DFT results

[r2SCAN] GaTb3Te2 (space group #71) (remark: 4f moments left out): magnetic moment = 0.00 μ_B/atom
[r2SCAN] SrTiF6·2H2O (space group #14): √⟨u²⟩ per Cartesian component for Sr at 298 K = 0.115 angstrom, √⟨u²⟩ per Cartesian component for Ti at 298 K = 0.107 angstrom, √⟨u²⟩ per Cartesian component for O at 298 K = 0.151 angstrom, √⟨u²⟩ per Cartesian component for H at 298 K = 0.221 angstrom, √⟨u²⟩ per Cartesian component for F at 298 K = 0.167 angstrom
[PBEsol+SOC] manganese(II) telluride (space group #129), lattice parameters set to CoTe values: DOS near EF (about ±0.2 eV) = 0.867 states/eV per atom, largest on-site spin moment = 1.800 μ_B, largest single-atom μ_orb (magnitude) = 0.036 μ_B [experiment: unstrained MnTe (NiAs type, P63/mmc): ordered moment 5 μB (for Mn)]
[r2SCAN] Zn2VO7P (space group #8), (010) facet, top layer Zn, then O, from the bulk band edges: surface electron affinity (EA) = 4.80 eV
[r2SCAN] Pt5V (space group #65) (remark: metallic, and in good metals electrons carry most of the heat): bulk/shear modulus ratio = 2.65, compressional wave velocity = 4.50 km s⁻¹, vt = 2.25 km s⁻¹, Debye-averaged speed of sound = 2.53 km s⁻¹, Debye temperature (ΘD) = 306 K, minimum lattice contribution to the thermal conductivity = 0.83 W/(m·K)
[r2SCAN] Ni7Fe3Gd2 (space group #160): maximum atomic magnetic moment μ_max = 7.16 μ_B, volume magnetization μ0M = 0.18 T, abs(P(EF)) = 72 %, energy gain of the FM state over the most stable alternative spin configuration = -29 meV per magnetic atom
[a learned potential] amorphous Si68La26Ti6 oxynitride with 33% N: specific mass = 3.831 g/cm³, total atom concentration = 72.671 atoms/nm³, mean coordination of the cations = 4.865
[r2SCAN] Co5MnTi4 (space group #123) (remark: metallic, and in good metals electrons carry most of the heat): bulk/shear modulus ratio = 1.73, compressional wave velocity = 6.44 km s⁻¹, vt = 3.68 km s⁻¹, Debye-averaged speed of sound = 4.09 km s⁻¹, Debye temperature (ΘD) = 517 K, minimum lattice contribution to the thermal conductivity = 1.4 W/(m·K)
[r2SCAN] CoCeSi (space group #129): logarithmic derivative of the magnetic moment with respect to volume = 0.86, B = 71.2 GPa
[r2SCAN+rVV10] rhombohedral CuAlO2(01-12)/ZnRh2O4(110) interface: work of separation = 1.49 J m⁻², minimum interfacial distance = 1.81 angstrom, interface dipole Δ = -0.529 eV
[HSE06] orthorhombic BeSiN2 (space group Pna21), interstitial Be (remark: further charges may be stable): ε(2+/+) − Ev = 4.03 eV, Ec − ε(2+/+) = 2.48 eV, ε(+/0) − Ev = 4.44 eV, Ec − ε(+/0) = 2.06 eV
[r2SCAN] Pr4SmN5 (space group I4): formation energy per atom = -1.54 eV per atom
[r2SCAN] InRhTi (space group #189): optical absorption per unit volume of a small spherical particle in water between 400 and 700 nm = 12 μm²/μm³, optical absorption per unit volume of a small spherical particle in water between 700 and 1350 nm = 3.3 μm²/μm³
[r2SCAN] Cs3SbF8 (space group #186): average QTAIM atomic volume of Cs = 35.1 Å³, average QTAIM atomic volume of Sb = 8.4 Å³, average QTAIM atomic volume of F = 16.0 Å³
[LMBJ] Li3TaO4 (space group C2/m), +2% biaxial strain in the (001) plane, other dimensions held: calculated direct band gap = 4.432 eV [experiment: unstrained Li3TaO4 (alloy, Fm-3m): smallest direct gap 4.95 eV (diffuse reflectance)]
[r2SCAN+U] CuMn2F9 (space group C2/m): number of electrons in occupied 3d states per Cu atom = 9.0, copper 3d band centre (filled states only, Fermi level at zero) = -3.78 eV, number of electrons in occupied 3d states per Mn atom = 4.6, manganese 3d band centre (filled states only, Fermi level at zero) = -4.74 eV, number of electrons in occupied 2p states per F atom = 5.6, fluorine 2p band centre (filled states only, Fermi level at zero) = -4.07 eV
[r2SCAN] Ga4Sb2O9 (space group #55): B = 106 GPa
[r2SCAN] InGa3Sn3 (space group R-3): cell volume per atom = 24.0 Å³/atom
[r2SCAN+rVV10] PtPdSb2Se2 (space group #29), (010) facet: work function = 5.40 eV
[r2SCAN] La2YMn4Sn4 (space group Immm) (remark: not the ground state): magnetic moment = 1.45 μ_B/atom
[r2SCAN] Ti4MgN5 (space group #12): magnetic moment = 0.00 μ_B/atom
[r2SCAN] a-Fe78P12Ta10 (remark: a learned potential made the glass): specific heat capacity in the harmonic approximation at 100 K = 0.207 J/(g K), specific heat capacity in the harmonic approximation at 150 K = 0.278 J/(g K), specific heat capacity in the harmonic approximation at 200 K = 0.316 J/(g K), specific heat capacity in the harmonic approximation at 250 K = 0.336 J/(g K), specific heat capacity in the harmonic approximation at 300 K = 0.349 J/(g K), specific heat capacity in the harmonic approximation at 400 K = 0.363 J/(g K)
[HSE06 + spin-orbit coupling] Bi2Ba5O2 (space group #12), valence-band holes: Seebeck coefficient (1e+18 cm⁻³ doping, 300 K) = 571 μV/K, Seebeck coefficient (1e+19 cm⁻³ doping, 300 K) = 378 μV/K, Seebeck coefficient (1e+20 cm⁻³ doping, 300 K) = 212 μV/K, Seebeck coefficient (1e+21 cm⁻³ doping, 300 K) = 74 μV/K
[HSE06+D3] Ga3AlTeSe3 (space group P3m1), at 1 GPa: lattice parameter along the a axis = 3.814 angstrom, c lattice constant = 32.38 angstrom, volumetric mass density = 4.892 g/cm³, mean nearest-neighbour (NN) spacing = 2.477 angstrom, shortest Al nearest-neighbour distance = 2.458 angstrom, longest Al bond length in the first coordination shell = 2.594 angstrom